Calculated properties

formula & space group & case & theory & remark & result & experiment \\
\hline
Tl2HgBr4 & P21 & - & r2SCAN+rVV10 & - & crystal density 6.52 g cm⁻³; formation energy with respect to competing phases 36 meV/atom; atomisation energy per atom 2.39 eV atom⁻¹ & - \\
HfTiSe$_2$Te$_2$ & P2/m, no. 10 & 2D sheet, N = 2 layers & r2SCAN+rVV10 & - & electronic DOS in a window of about ±0.2 eV centered on the Fermi energy 0.231 states/eV per atom & - \\
cubic perovskite BiAlO$_3$ & Pm$\bar{3}$m, no. 221 & optimized from Pm-3m input geometry & WC & - & cell volume per atom 10.6 Å3/atom & - \\
BaTiF6 & R-3m & on the lattice of BaGeF6 & r²SCAN & - & polycrystalline shear modulus in the Voigt-Reuss-Hill approximation 32.12 GPa; E$_{Hill}$ 84.19 GPa; C$_{11}$ 131.6 GPa; C$_{12}$ 54.32 GPa; C$_{13}$ 35.28 GPa & - \\
Li$_5$Pt$_3$Sb$_3$ & I$\bar{4}$m2, no. 119 & - & r²SCAN & - & formation energy from the elements -0.72 eV atom⁻¹ & - \\
CaPb2Br6 & Immm & - & r²SCAN & without LO-TO splitting & highest optical phonon frequency at Γ 138 cm⁻¹ & - \\
cubic BaF2 & Fm-3m & at 10 GPa & LAK & doubtful & harmonic mean of the directional hole effective masses 3.096 m0 & - \\
RuIrSi$_2$ (110) surface & P4/mmm, no. 123 & 19.0-Å-thick slab & r²SCAN & - & work function φ 4.84 eV & - \\
D023 HfAl$_3$ & - & - & r²SCAN & - & computed band gap E$_g$ 0.00 eV & band gap = 0 eV (metallic, no gap) \\
IrCu & P4/mmm, no. 123 & - & PET-OMAD-S (machine-learned potential) & - & lowest Γ-point phonon frequency excluding acoustic modes (imaginary reported as negative) 163.7 cm⁻¹ & - \\
W$_3$B$_{16}$ & P3m1, no. 156 & - & GGA-PBE & - & cell volume per atom 8.0 Å3/atom & - \\
TiWGe$_4$ & P4/mmm, no. 123 & - & LDA (VWN) & - & electronic DOS in a window of about ±0.2 eV centered on the Fermi energy 0.355 states/eV per atom & - \\
SnSe containing 10^19.1 Ag atoms/cm³, grown at 700 °C and anion richness 1 (0 = anion-poor, 1 = anion-rich) & - & - & VASP (PBEsol) & - & log₁₀ of the valence-band hole concentration in cm⁻³ 20.49; log10 of the compensating charge density in cm⁻³ 16.19; chemical-potential supersaturation -0.235 eV & - \\
Y$_2$Ti$_2$O$_5$S$_2$ & I4/mmm, no. 139 & - & HSE06 with spin-orbit coupling & - & computed band gap E$_g$ 1.90 eV & band gap = 1.9 eV (Ruddlesden-Popper type layered perovskite, tetragonal, powder, UV-vis diffuse reflectance spectroscopy) \\
Bi$_2$OS$_2$ & P4/nmm, no. 129 & 2D sheet, layer count 1 & rev-vdW-DF2 & - & energy of cleavage 0.60 J/m2 & - \\
Cs$_2$CoVO$_5$ & P2$_1$, no. 4 & - & r²SCAN & - & crystal density 4.08 g cm⁻³; formation energy with respect to competing phases 71 meV/atom; atomisation energy per atom 4.86 eV atom⁻¹ & - \\